Calculated properties

formula  space group  case  expt.  functional  volume [Å³/atom]
Sc2MgNi2  Immm  -  -  r2SCAN  16.9
AuInHfO5  C2/c  -  -  r2SCAN  13.6
LiLaRuH6  P3m1  -  -  r2SCAN  9.9
LiRuAl2  P4/mmm  -  -  r2SCAN  13.9
Ti5Ru  Cmmm  uniaxial strain ∥ [100]: +3%  -  r2SCAN+SOC  16.5
AlVO4  Fd-3m  -  -  HSE06  10.9
Mg7Si4O14(OH)2  C2  -  Mg7Si4O14(OH)2 (Pmma): volume 9.28 Å³/atom (diffraction)  MS2  9.3
Sc4GaSeS2  P2/m  -  -  LDA  17.9
europium(III) vanadate  I41/amd  -  -  RPBE  14.9
Y2Sc2Sn2N  I4/mmm  -  -  BEEF-vdW  22.5
baddeleyite (zirconium(IV) oxide)  -  -  volume 11.74 Å³/atom (diffraction)  PET-MAD-S 1.6 (machine-learned potential)  11.8
Cu2HgGeSe2Te2  Fmm2  -  -  HSE06  26.1
CdSb2  I4122  -  -  r2SCAN  32.1
MgZn2O3  Immm  -  -  r2SCAN  9.6
HgIn2TeS3  P1  -  -  r2SCAN+rVV10  28.0
K8BaTe6  I-42m  -  -  r2SCAN+rVV10  38.3
Ca3NiMnO6  R-3c  -  -  r2SCAN  11.4
SnTaS2  P-6m2  -  SnTaS2 (P63/mmc): volume 20.49 Å³/atom (diffraction)  r2SCAN  21.0
Li3Al2  R-3m  -  -  HSE06+D3  14.8
In3GaAs4  Amm2  +3% (001) biaxial strain  -  r2SCAN50  28.3
Au3LiZn2  P4/mmm  -  -  AM05  15.0
Ti5Fe4Pt  P4/mmm  -  -  r2SCAN  13.9
LiY2AgTe4  P3m1  -  -  r2SCAN+rVV10  29.9
TiMo3S2Se4Te2  P3m1  -  -  r2SCAN+D3(BJ)  21.0